Computed values

Calculations on AlN(11-20) on GdNbO4(010) with r²SCAN+rVV10 yield a work of separation of 2.56 J/m², a shortest distance across of 1.80 Å and an interface dipole of -0.255 eV.
As measured, CaAlSi (P-6m2) has a band gap of 0 eV (a metal, no gap). With HSE06 hybrid DFT, we obtain for CaAlSi (I41md) a calculated band gap of 0.00 eV.
Calculations on La2WN4 (Fddd) (at 300 K) with r2SCAN meta-GGA yield a lattice thermal conductivity of 5.8 W/(m K), an isotopically pure lattice thermal conductivity of 5.8 W/(m K), a lattice thermal conductivity in 100 nm grains of 3.9 W/(m K), a lattice thermal diffusivity of 3.1 mm²/s, an isochoric heat capacity of 1.90 MJ/(m³ K) and a heat capacity weighted anharmonic linewidth percent of frequency of 2.1.
Calculations on CaLa2CoO6 (P-1, no. 2) with r²SCAN+U yield an elastic constant (C45) of -6.7 GPa, an elastic constant (C46) of 4.4 GPa and an elastic constant (C56) of -4.8 GPa.
With r²SCAN+U, we obtain for Sr2UF8 (C2/m, no. 12) a field gradient Vzz (Sr) of 4.72 ×10²¹ V/m², a field gradient's asymmetry (Sr) of 0.25, a quadrupole coupling size (Sr) of 34.8 MHz and a highest NQR line (Sr) of 5.78 MHz.
With DFT-LDA, we obtain for Cd3Zn2S3Se2 (R3m, no. 160) a volume of 23.3 Å³/atom.
With DFT (PBEsol), we obtain for Sc3Al2 (P42/mnm) a shear modulus of 50 GPa and a Young's modulus of 123 GPa.
When TmZn (Pm-3m) is measured, the shear modulus is 38.1 GPa (single crystal, 300 K, Hill average of measured single-crystal elastic constants), the Young's modulus is 97 GPa (single crystal, 300 K, Hill average of measured single-crystal elastic constants), the Poisson's ratio is 0.27 (single crystal, 300 K, Hill average of measured single-crystal elastic constants), the C11 is 103.03 GPa (300 K) and the C12 is 55.23 GPa (300 K). With r²SCAN+D4, we obtain for CsCl-type TmZn an isotropic shear modulus of 42.2 GPa, an isotropic Young's modulus of 106 GPa, an isotropic Poisson's ratio of 0.260, an elastic constant C11 of 109 GPa, an elastic constant C12 of 56.3 GPa and an elastic constant C13 of 56.3 GPa.
Calculations on CaAl2C2 (P-3m1, no. 164) with DFT (PBEsol) yield an electron effective mass of 0.38 m_e.
With r²SCAN+rVV10, we obtain for NaGe3SbTe5 (Cm, no. 8) a magnetic moment of 0.00 μB/atom.
Calculations on a neutral Mo-on-Ta antisite (next to 1 Mo, 3 Ta and 4 W) in Ta3W4Mo2 (P-3m1) (36-atom cell) with HSE06 hybrid DFT yield a density of states within about 0.4 eV of the Fermi level of 0.378 states/eV per atom.
Calculations on Tc3Ni (I4/mmm, no. 139) with r2SCAN meta-GGA yield a density of 11.00 g/cm³, an energy above competing phases of 138 meV/atom, a cohesive energy of 5.84 eV/atom and a states at Fermi level of 0.84 per eV per atom.
With r2SCAN meta-GGA, we obtain for V2IrGa (Immm, no. 71) (remark: The state that began with all its spins parallel has lost its moments, and lies 22 meV per spin above this order in r2SCAN, which is far less than parallel spins do in the model. So its spins don't follow the model, and none of these values can be relied on) a Neel temperature of 596 K, a mean field temperature of 940 K, a Curie Weiss temperature of -1020 K and a magnon bandwidth of 587 meV.
Calculations on RbCaBr2Cl (P4/mbm, no. 127) with r²SCAN+rVV10 yield an energy above hull of 23 meV/atom, a cohesive energy of 3.80 eV/atom and a density of 3.20 g/cm³.
With MACE-MPA-0 (machine-learned potential), we obtain for a substitutional cadmium impurity at the silver site (CdAg) (3-fold site) in Ca2RuAg3O6 (C2/m, no. 12) (substitution level 1/9) (remark: not the ground state) a substitution energy of -0.72 eV.
Calculations on TlDyTe2 (R-3m, no. 166) with r²SCAN with spin–orbit coupling (remark: The undoped crystal's own electrons and holes change the coefficient by 10 μV/K or more up to 10¹⁸ per cm³ at 900 K, and the second set's often at heavier doping and lower temperature too. Those values hang on the gap, and on giving electrons and holes the same relaxation time. r2SCAN usually makes a gap too narrow. In the DFT code and without spin-orbit coupling, HSE06 gives these bands a gap of 0.95 eV) yield a undoped conductivity over relaxation time (a, 600 K) of 0.015 ×10¹⁸ per Ω m s, a undoped conductivity over relaxation time (a, 900 K) of 0.21 ×10¹⁸ per Ω m s, a undoped conductivity over relaxation time (c, 600 K) of 0.014 ×10¹⁸ per Ω m s and a undoped conductivity over relaxation time (c, 900 K) of 0.19 ×10¹⁸ per Ω m s.
With r²SCAN+rVV10 with HSE06 band edges, we obtain for a substitutional arsenic impurity at the germanium site (AsGe) in Ge4Se3S (P-1, no. 2) (2i site at (0.24, 0.87, 0.38)) a transition level above valence band (+1/-1) of 0.86 eV and a transition level below conduction band (+1/-1) of 0.59 eV.
Calculations on Sr2FePuO6 (P21/c, no. 14) with HSE06 hybrid DFT yield a calculated least direct gap of 2.71 eV.
With r²SCAN+rVV10, we obtain for Cs2LiTlBi2 (Ibam, no. 72) a plasma frequency of 0.38 eV, a rms Fermi velocity of 2.07 ×10⁵ m/s, a resistivity times mean free path of 735 ×10⁻¹⁶ Ω m², a lowest plasma frequency of 0.15 eV, a highest plasma frequency of 0.49 eV and a resistivity times mean free path along best axis of 476 ×10⁻¹⁶ Ω m².
Calculations on HgSnAs2 (I-42d) with r²SCAN+rVV10 yield a volume of 28.1 Å³/atom.
With r2SCAN meta-GGA, we obtain for ErPd5Si (P4/mmm) a density of 10.74 g/cm³, an energy above competing phases of -19 meV/atom and a states at Fermi level of 0.14 per eV per atom.
With HSE06 hybrid DFT, we obtain for an interstitial carbon atom (C_i) in a-Hf33.33O66.67 (at.%) (mean across sites) (remark: this method failed its lab check; a learned potential made the glass; often metastable) a transition level above valence band (-1/-3) of 4.01 eV and a transition level below conduction band (-1/-3) of 1.61 eV.
When unstrained VPt (P4/mmm) is measured, the volume is 14.08 Å³/atom (diffraction). Calculations on L10 VPt (biaxially strained by -1% in the (001) plane) with MEAM (force field) yield a volume of 13.8 Å³/atom.
With HSE06 hybrid DFT, we obtain for Zr4TaN7 (C2/m, no. 12) an electronic permittivity of 10.44, a lowest optical vibration at Γ of -124 cm⁻¹ and a highest vibration at Γ, with the longitudinal shift of 787 cm⁻¹.
With optPBE-vdW, we obtain for SrCaAu2As2 (Imm2, no. 44) (remark: doubtful: the cell and its end members may not have kept one structure) an energy of mixing from SrAuAs and CaAuAs in the P63/mmc structure of 8.264 meV/atom.
Calculations on Pb2Bi2S5 (P-3m1, no. 164) with r²SCAN with spin–orbit coupling yield a valence spin splitting of 0.00 meV, a valence spin splitting coefficient α of 0.00 eV Å, a conduction spin splitting of 0.00 meV and a conduction spin splitting coefficient α of 0.00 eV Å.
With r²SCAN shifted to the HSE06 gap, we obtain for SnWO4 (P2/c, no. 13) a refractive index at long wavelengths of 2.22, an electronic permittivity of 4.91, a refractive index at 589 nm of 2.32, a birefringence at long wavelengths of 0.225, a birefringence at 589 nm of 0.271 and a Abbe number of 14.
With AM05, we obtain for ScTiPd6 (P4/mmm) (remark: doubtful) a density of states within about 0.4 eV of the Fermi level of 0.592 states/eV per atom.
With r2SCAN meta-GGA, we obtain for Sm2Mn3Cu9P7 (P-6, no. 174) a shear modulus of 59.4 GPa, a Young's modulus of 152 GPa, a Poisson ratio of 0.28, a density of 6.91 g/cm³, a hydrostatic bulk modulus of 118 GPa and a universal anisotropy index of 0.06.
Calculations on a substitutional arsenic impurity at the tellurium site (AsTe) (site 1 of 3) in Ba2AlTe4 (P21/m, no. 11) (substitution level 1/16) with r²SCAN+SOC (remark: doubtful) yield a density of states within about 0.4 eV of the Fermi level of 0.193 states/eV per atom.
Calculations on PrCr4Al8 (I4/mmm, no. 139) with r2SCAN meta-GGA yield a mean Bader basin volume (Pr) of 20.7 Å³, a mean Bader basin volume (Cr) of 16.5 Å³ and a mean Bader basin volume (Al) of 16.2 Å³.
With r²SCAN+rVV10, we obtain for Mn2IrTe6 (P-31m, no. 162) a sizes of spin moments (with spin-orbit coupling, Mn) of 3.65 μB.